Formula, Space group, Functional, Result, observed
ScRuCu4, "F-43m, cubic", r2SCAN, hull distance 86 meV per atom; E_coh per atom 4.42 eV atom⁻¹; density of states at the Fermi level 0.62 per eV per atom; Sommerfeld constant without mass enhancement 8.70 mJ/(mol K²); D_calc 8.42 g/cm^3, -
Sc2IrGa, "P4/mmm, tetragonal", r2SCAN, hull distance 15 meV per atom; E_coh per atom 5.39 eV atom⁻¹; density of states at the Fermi level 0.54 per eV per atom; Sommerfeld constant without mass enhancement 5.08 mJ/(mol K²); D_calc 8.29 g/cm^3; heat of formation with spin-orbit effects included -0.878 eV atom⁻¹, -
Sc3Zn4Ge2, "P-62m, hexagonal", r2SCAN, hull distance 0.0 meV per atom; E_coh per atom 3.48 eV atom⁻¹; density of states at the Fermi level 0.39 per eV per atom; Sommerfeld constant without mass enhancement 8.37 mJ/(mol K²); D_calc 5.93 g/cm^3, -
nickel monoaluminide (NiAl), "P2_13, cubic", r2SCAN, hull distance 34 meV per atom; E_coh per atom 4.76 eV atom⁻¹; density of states at the Fermi level 0.27 per eV per atom; Sommerfeld constant without mass enhancement 1.30 mJ/(mol K²); D_calc 5.93 g/cm^3, NiAl (Pm-3m): density 5.86 g/cm³
Cu4Au5Ga, "P4/mmm, tetragonal", r2SCAN, hull distance 41 meV per atom; E_coh per atom 3.60 eV atom⁻¹; density of states at the Fermi level 0.29 per eV per atom; Sommerfeld constant without mass enhancement 6.9 mJ/(mol K²); D_calc 14.54 g/cm^3; heat of formation with spin-orbit effects included -0.055 eV atom⁻¹, -
CaScSb, "P4/nmm, tetragonal", r2SCAN+rVV10, hull distance 36 meV per atom; E_coh per atom 4.05 eV atom⁻¹; density of states at the Fermi level 0.24 per eV per atom; Sommerfeld constant without mass enhancement 1.71 mJ/(mol K²); D_calc 4.24 g/cm^3; heat of formation with spin-orbit effects included -0.970 eV atom⁻¹, -
Ba2GaSnN, "P2_1/m, monoclinic", r2SCAN+rVV10, hull distance 0.0 meV per atom; E_coh per atom 3.95 eV atom⁻¹; density of states at the Fermi level 0.07 per eV per atom; Sommerfeld constant without mass enhancement 0.80 mJ/(mol K²); D_calc 5.46 g/cm^3; heat of formation with spin-orbit effects included -0.805 eV atom⁻¹, -
Sc4Ru2PdSn, R-3m, r2SCAN, hull distance 86 meV per atom; E_coh per atom 5.19 eV atom⁻¹; density of states at the Fermi level 0.51 per eV per atom; Sommerfeld constant without mass enhancement 9.52 mJ/(mol K²); D_calc 7.00 g/cm^3; heat of formation with spin-orbit effects included -0.675 eV atom⁻¹, -
NiPt4Zn5, P4/mmm, r2SCAN, hull distance 14 meV per atom; E_coh per atom 4.02 eV atom⁻¹; density of states at the Fermi level 0.24 per eV per atom; Sommerfeld constant without mass enhancement 5.6 mJ/(mol K²); D_calc 14.19 g/cm^3; heat of formation with spin-orbit effects included -0.521 eV atom⁻¹, -
Ba3Au3P2, "Cmcm, orthorhombic", r2SCAN+rVV10, hull distance 68 meV per atom; E_coh per atom 4.09 eV atom⁻¹; density of states at the Fermi level 0.31 per eV per atom; Sommerfeld constant without mass enhancement 5.92 mJ/(mol K²); D_calc 7.79 g/cm^3; heat of formation with spin-orbit effects included -0.932 eV atom⁻¹, -
Y3AuSe2, "Immm, orthorhombic", r2SCAN+rVV10, hull distance 45 meV per atom; E_coh per atom 5.37 eV atom⁻¹; density of states at the Fermi level 0.76 per eV per atom; Sommerfeld constant without mass enhancement 10.68 mJ/(mol K²); D_calc 7.01 g/cm^3; heat of formation with spin-orbit effects included -1.680 eV atom⁻¹, -
Y2RuPd, "P4/mmm, tetragonal", r2SCAN, hull distance 43 meV per atom; E_coh per atom 5.28 eV atom⁻¹; density of states at the Fermi level 0.46 per eV per atom; Sommerfeld constant without mass enhancement 4.36 mJ/(mol K²); D_calc 7.85 g/cm^3, -
Hf2Co6B, "Fm-3m, cubic", r2SCAN, hull distance 54 meV per atom; E_coh per atom 5.55 eV atom⁻¹; density of states at the Fermi level 0.31 per eV per atom; Sommerfeld constant without mass enhancement 6.57 mJ/(mol K²); D_calc 11.43 g/cm^3; heat of formation with spin-orbit effects included -0.300 eV atom⁻¹, -
CuSi64, "R-3m, rhombohedral", r2SCAN, hull distance 30 meV per atom; E_coh per atom 4.63 eV atom⁻¹; density of states at the Fermi level 0.10 per eV per atom; Sommerfeld constant without mass enhancement 15.6 mJ/(mol K²); D_calc 2.38 g/cm^3, -
Sc6GeS4, "Cmcm, orthorhombic", r2SCAN, hull distance 14 meV per atom; E_coh per atom 5.38 eV atom⁻¹; density of states at the Fermi level 0.48 per eV per atom; Sommerfeld constant without mass enhancement 12.5 mJ/(mol K²); D_calc 3.79 g/cm^3, -
Zr6Sn2C, Fm-3m, r2SCAN, hull distance 95 meV per atom; E_coh per atom 5.90 eV atom⁻¹; density of states at the Fermi level 0.35 per eV per atom; Sommerfeld constant without mass enhancement 7.29 mJ/(mol K²); D_calc 7.17 g/cm^3; heat of formation with spin-orbit effects included -0.533 eV atom⁻¹, -
dimanganese phosphide (Mn2P), "Pnma, orthorhombic", r2SCAN, hull distance 0.0 meV per atom; E_coh per atom 3.83 eV atom⁻¹; density of states at the Fermi level 0.25 per eV per atom; Sommerfeld constant without mass enhancement 1.77 mJ/(mol K²); D_calc 6.50 g/cm^3, "Mn2P (P-62m): Sommerfeld coefficient 23.7 mJ/(mol K²) (by adiabatic calorimetry), density 6.333 g/cm³ (X-ray)"
ScAgZn4, P6/mmm, r2SCAN, hull distance 23 meV per atom; E_coh per atom 2.37 eV atom⁻¹; density of states at the Fermi level 0.40 per eV per atom; Sommerfeld constant without mass enhancement 5.58 mJ/(mol K²); D_calc 7.15 g/cm^3, -
Y3ZnAl2, "P4/mmm, tetragonal", r2SCAN, hull distance 15 meV per atom; E_coh per atom 3.94 eV atom⁻¹; density of states at the Fermi level 0.46 per eV per atom; Sommerfeld constant without mass enhancement 6.48 mJ/(mol K²); D_calc 4.61 g/cm^3, -
CaNi5In, R-3m, r2SCAN, hull distance 12 meV per atom; E_coh per atom 4.12 eV atom⁻¹; density of states at the Fermi level 0.63 per eV per atom; Sommerfeld constant without mass enhancement 10.36 mJ/(mol K²); D_calc 7.51 g/cm^3, -
Y5W2C7, "Cmmm, orthorhombic", r2SCAN, hull distance 0.0 meV per atom; E_coh per atom 6.90 eV atom⁻¹; density of states at the Fermi level 0.17 per eV per atom; Sommerfeld constant without mass enhancement 5.6 mJ/(mol K²); D_calc 7.30 g/cm^3; heat of formation with spin-orbit effects included -0.475 eV atom⁻¹, -
ScFe4Ga8, "I4/mmm, tetragonal", r2SCAN, hull distance 38 meV per atom; E_coh per atom 3.71 eV atom⁻¹; density of states at the Fermi level 0.46 per eV per atom; Sommerfeld constant without mass enhancement 14.3 mJ/(mol K²); D_calc 7.32 g/cm^3, -
Rb3NaMg2Pb2, "Pm, monoclinic", r2SCAN, hull distance 39 meV per atom; E_coh per atom 1.74 eV atom⁻¹; density of states at the Fermi level 0.011 per eV per atom; Sommerfeld constant without mass enhancement 0.16 mJ/(mol K²); D_calc 3.68 g/cm^3; heat of formation with spin-orbit effects included -0.214 eV atom⁻¹, -
Ca2PtAs2, "C2/m, monoclinic", r2SCAN, hull distance 78 meV per atom; E_coh per atom 4.25 eV atom⁻¹; density of states at the Fermi level 0.31 per eV per atom; Sommerfeld constant without mass enhancement 3.60 mJ/(mol K²); D_calc 6.27 g/cm^3; heat of formation with spin-orbit effects included -1.115 eV atom⁻¹, -
Mn3Zn11, Immm, r2SCAN, hull distance 56 meV per atom; E_coh per atom 1.88 eV atom⁻¹; density of states at the Fermi level 0.30 per eV per atom; Sommerfeld constant without mass enhancement 10.1 mJ/(mol K²); D_calc 7.15 g/cm^3, -
PdAgAu6, P4/mmm, r2SCAN, hull distance 0.0 meV per atom; E_coh per atom 3.52 eV atom⁻¹; density of states at the Fermi level 0.27 per eV per atom; Sommerfeld constant without mass enhancement 5.12 mJ/(mol K²); D_calc 16.92 g/cm^3; heat of formation with spin-orbit effects included -0.080 eV atom⁻¹, -
YPdAl, "Pbcm, orthorhombic", r2SCAN, hull distance 34 meV per atom; E_coh per atom 4.82 eV atom⁻¹; density of states at the Fermi level 0.66 per eV per atom; Sommerfeld constant without mass enhancement 4.65 mJ/(mol K²); D_calc 6.18 g/cm^3, -
Ba6PdAg2N, "P2_1/c, monoclinic", r2SCAN, hull distance 69 meV per atom; E_coh per atom 3.04 eV atom⁻¹; density of states at the Fermi level 0.71 per eV per atom; Sommerfeld constant without mass enhancement 16.7 mJ/(mol K²); D_calc 5.20 g/cm^3, -
Fe4Al3Ge, "P4/mmm, tetragonal", r2SCAN, hull distance 127 meV per atom; E_coh per atom 4.24 eV atom⁻¹; density of states at the Fermi level 0.63 per eV per atom; Sommerfeld constant without mass enhancement 11.92 mJ/(mol K²); D_calc 6.35 g/cm^3, -
CaY2Sb2, "P4/mbm, tetragonal", r2SCAN+rVV10, hull distance 72 meV per atom; E_coh per atom 4.43 eV atom⁻¹; density of states at the Fermi level 0.25 per eV per atom; Sommerfeld constant without mass enhancement 2.90 mJ/(mol K²); D_calc 5.37 g/cm^3; heat of formation with spin-orbit effects included -1.131 eV atom⁻¹, -
TiTaCo2Ir2Zn2, "P-4m2, tetragonal", r2SCAN, hull distance 2 meV per atom; E_coh per atom 5.42 eV atom⁻¹; density of states at the Fermi level 0.28 per eV per atom; Sommerfeld constant without mass enhancement 5.28 mJ/(mol K²); D_calc 13.05 g/cm^3; heat of formation with spin-orbit effects included -0.503 eV atom⁻¹, -
Y3RhPd2, "Cmmm, orthorhombic", r2SCAN, hull distance 21 meV per atom; E_coh per atom 5.22 eV atom⁻¹; density of states at the Fermi level 0.50 per eV per atom; Sommerfeld constant without mass enhancement 7.02 mJ/(mol K²); D_calc 7.71 g/cm^3, -